## rock-salt CaO in Fm-3m, at 8 GPa
PET-OMAD-S (machine-learned potential) results
shear modulus (Hill average): 85.93 GPa
Young's modulus (Hill average): 215.3 GPa
elastic constant C11: 297.1 GPa
elastic constant C12: 69.26 GPa
elastic constant C44: 71.05 GPa
Poisson's ratio (Hill average): 0.253
measured: CaO (Fm-3m) at ambient pressure: Young's modulus 200 GPa (ceramic), C12 60 GPa, C44 81 GPa (single crystal, single-crystal ultrasonics), Poisson's ratio 0.22 (polycrystal, 273 K); CaO (rock salt, Fm-3m) at ambient pressure: shear modulus 74 GPa (273 K, Hill average of single-crystal constants, ultrasonic pulse), C11 221.89 GPa (298 K, sound velocities)

## TiRu2 in I41/amd
PET-MAD-S 1.6 (machine-learned potential) results
shear modulus (Hill average): 43.97 GPa
Young's modulus (Hill average): 123.2 GPa
elastic constant C11: 223.6 GPa
elastic constant C12: 200.1 GPa
elastic constant C13: 197.5 GPa
elastic constant C33: 232.3 GPa

## GaSb (gallium antimonide)
DFT (PBEsol) results
shear modulus (Hill average): 30.78 GPa
Young's modulus (Hill average): 77.09 GPa
elastic constant C11: 81.10 GPa
elastic constant C12: 37.21 GPa
elastic constant C44: 38.62 GPa
Poisson's ratio (Hill average): 0.252
measured: shear modulus 34.2 GPa (isotropic average of measured elastic constants), Young's modulus 85 GPa (polycrystal, 298 K), C11 88.4 GPa (at 298 K, from ultrasonic wave velocities), C12 40.4 GPa (cubic, 298 K), C44 43.2 GPa (cubic), Poisson's ratio 0.248 (isotropic average of measured elastic constants)

## W7Ta in P-4m2
PET-MAD-S 1.6 (machine-learned potential) results
shear modulus (Hill average): 120.3 GPa
Young's modulus (Hill average): 307.7 GPa
elastic constant C11: 446.9 GPa
elastic constant C12: 130.2 GPa
elastic constant C13: 121.8 GPa
elastic constant C33: 447.7 GPa